At the r²SCAN level, the (001) surface plane of CoTeO<sub>3</sub> (cobalt(II) tellurite) (#62) (t<sub>film</sub> = 7.9 Å) (remark: not the ground state) shows a valence band maximum below the vacuum level of 5.16 eV.
At the SevenNet-l3i5 (machine-learned potential) level, PbO<sub>2</sub> (plumbic oxide) (#141) shows a volume per atom of 16.8 Å^3/atom. Experiment gives PbO2 (P42/mnm) a volume of 13.87 Å³/atom (diffraction).
According to r²SCAN, the calcium cadmium phosphide CaCd<sub>2</sub>P<sub>2</sub> (#164) has a modulus of rigidity (G) of 38.0 GPa, an elastic modulus (E) of 94.7 GPa, a Poisson's ratio of 0.25, a crystal density of 4.84 g/cm^3, a bulk modulus B of 61.7 GPa and an elastic anisotropy (universal index) of 0.08. In the lab, it shows a density of 4.87 g/cm³ (CaAl2Si2 type, X-ray density, X-ray diffraction).
According to r²SCAN+U, Ba<sub>2</sub>Cu<sub>2</sub>Eu<sub>3</sub>Mn<sub>2</sub>O<sub>12</sub> (#139) has a max. atomic-sphere spin moment m<sub>s</sub> of 6.15 μB.
At the HSE06+D3(BJ) level, Pt<sub>3</sub>Se<sub>4</sub>Te<sub>2</sub> (#156) (+1.6% [11-20] uniaxial strain) shows a calculated electronic band gap of 0.00 eV.
At the LDA level, Ge<sub>4</sub>Pb<sub>7</sub>Sn (#156) shows a density of states N(E) averaged over approximately E<sub>F</sub> ± 0.4 eV of 0.511 states/eV per atom.
At the r²SCAN+rVV10 with HSE06 band edges level, As<sub>4</sub>CdIn<sub>4</sub>S (#160) shows a p-type Fermi-level pinning energy relative to the valence band maximum of -0.01 eV and a depth of the n-type pinning level below E<sub>C</sub> of -0.58 eV.
At the r²SCAN+rVV10 level, Cs3YSc2Te6 (C2/m) shows a volume per atom of 36.6 Å^3/atom.
According to r²SCAN+rVV10, the mercury indium gallium telluride HgInGaTe<sub>4</sub> (#82) has a shortest Ga–Te distance of 2.63 angstrom, a shortest In–Te distance of 2.81 angstrom and a shortest Hg–Te distance of 2.84 angstrom.
At the r²SCAN level, the magnesium iridium oxide MgIrO<sub>4</sub> (#30) (for T = 300 K) shows a frequency at 50% cumulative lattice thermal conductivity for 100 nm grains of 106 cm⁻¹ and a frequency at 90% cumulative lattice thermal conductivity for 100 nm grains of 230 cm⁻¹.
According to r²SCAN, TlGaCl5F (P1) has a low-frequency dielectric constant of 18.5.
According to r²SCAN+U, the magnesium zinc iron oxide Mg<sub>30</sub>ZnFeO<sub>32</sub> (#123) (remark: without LO-TO splitting) has a maximum zone-center phonon frequency (no LO-TO splitting) of 631 cm⁻¹.
At the r²SCAN level, the calcium platinum silicide CaPt<sub>4</sub>Si<sub>2</sub> (#136) shows a calculated electronic band gap of 0.00 eV.
At the GGA-PBEsol level, HfF<sub>4</sub> (hafnium fluoride) (#43) (remark: doubtful) shows a mean nearest-neighbor separation of 1.959 angstrom, a unit-cell parameter b of 10.46 angstrom and a unit-cell edge length c of 6.005 angstrom.
According to r²SCAN, C on N's site next to Ge on Ga's site in wurtzite GaN (P63mc) has an E<sub>b</sub> (energy released on pairing) for C<sub>N</sub><sup>0</sup> + Ge<sub>Ga</sub><sup>+1</sup> ⇌ (C<sub>N</sub>–Ge<sub>Ga</sub>)<sup>+1</sup> of 0.41 eV and an E<sub>b</sub> (energy released on pairing) for C<sub>N</sub><sup>-1</sup> + Ge<sub>Ga</sub><sup>+1</sup> ⇌ (C<sub>N</sub>–Ge<sub>Ga</sub>)<sup>0</sup> of 0.96 eV.
According to HSE06, CsCu3SSe (P3m1) has a volume per atom of 30.2 Å^3/atom.
According to r²SCAN+rVV10 shifted to the HSE06 gap, Cl<sub>2</sub>Cs<sub>2</sub>F<sub>4</sub>Pa (#12) has an E<sub>onset</sub> (direct absorption, α = 1/μm) of 4.82 eV, a calculated E<sub>onset</sub> − E<sub>g</sub> of 1.23 eV, an E<sub>onset</sub> (direct absorption, α = 10/μm) of 8.16 eV, a direct absorption coefficient at 589 nm of 0.00 per μm and an ideal PCE at 0.5 μm absorber thickness (direct transitions only) of 0.1 %.
At the r²SCAN+rVV10 level, C13H14N2O (P-1) shows an average electron effective mass of 3.50 mₑ.
According to GGA-PBEsol, the barium lead scandium oxide BaPbSc<sub>4</sub>O<sub>8</sub> (#6) has a volume per atom of 17.9 Å^3/atom.
According to HSE06, the (010) surface plane of MgSiP<sub>2</sub> (magnesium silicon diphosphide) (#33) (P termination above MgSi, from the bulk band edges) has a surface EA of 3.38 eV.
According to r²SCAN, the molybdenum phosphide Mo<sub>4</sub>P<sub>3</sub> (#62) has a volume per atom of 14.4 Å^3/atom. Experimentally, it has a volume of 14.33 Å³/atom (diffraction).
At the r²SCAN+rVV10 level, MoSi<sub>2</sub>N<sub>4</sub>/HgI<sub>2</sub> bilayer shows a binding energy between the layers of 12.2 meV Å⁻², a vertical distance between the layers of 3.50 angstrom and an interfacial dipole of -0.0659 eV.
According to r²SCAN, the vanadium molybdenum arsenide V<sub>6</sub>Mo<sub>5</sub>As (#71) has a shortest V–Mo distance of 2.61 angstrom and a shortest V–As distance of 2.67 angstrom.
At the PET-MAD-S 1.6 (machine-learned potential) level, AgF<sub>2</sub>H (#166) shows an E<sub>f</sub> of -1.40 eV per atom.
According to r²SCAN, As<sub>5</sub>K<sub>2</sub>LiSi<sub>4</sub>Te<sub>2</sub> (#36) has an E<sub>f</sub> of -0.42 eV per atom.
According to PET-OMAD-S (machine-learned potential), In<sub>3</sub>PtAu<sub>2</sub> intermetallic (#123) (remark: without LO-TO splitting) has a maximum zone-center phonon frequency (no LO-TO splitting) of 179 cm⁻¹.
At the r²SCAN level, Pd<sub>8</sub>Pt<sub>2</sub>Zn intermetallic (#12) shows a DOS at E<sub>F</sub> of 1.33 per eV per atom.
According to r²SCAN+U, BaCu2(PO4)2 (P-1) has an average atomic basin volume of barium from Bader analysis of 25.0 Å3, an average atomic basin volume of copper from Bader analysis of 11.0 Å3, an average atomic basin volume of phosphorus from Bader analysis of 2.9 Å3 and an average atomic basin volume of oxygen from Bader analysis of 15.8 Å3.
According to r²SCAN+rVV10, Na<sub>2</sub>HgO<sub>2</sub>(001) on an InSe(0001) [P6<sub>3</sub>/mmc] substrate has a work of interfacial separation of 0.250 J/m2, a shortest distance across the interface of 3.02 angstrom and an interfacial dipole of -0.467 eV.
According to r²SCAN+rVV10, ClCuSeTe (#14) has a Se 4p orbital occupancy per atom of 4.3, a Se 4p-band center vs. VBM (occupied states) of -3.56 eV, a Cl 3p orbital occupancy per atom of 5.6 and a Cl 3p-band center vs. VBM (occupied states) of -3.58 eV.
According to SevenNet-0 (machine-learned potential), Ba<sub>2</sub>Bi<sub>2</sub>O<sub>2</sub>STe<sub>2</sub> (#12) has a compression modulus of 33 GPa.
At the r²SCAN level, Al<sub>2</sub>O<sub>3</sub> (aluminum(III) oxide) (#60) (for T = 600 K) shows a frequency at 50% cumulative lattice thermal conductivity for 100 nm grains of 197 cm⁻¹ and a frequency at 90% cumulative lattice thermal conductivity for 100 nm grains of 481 cm⁻¹.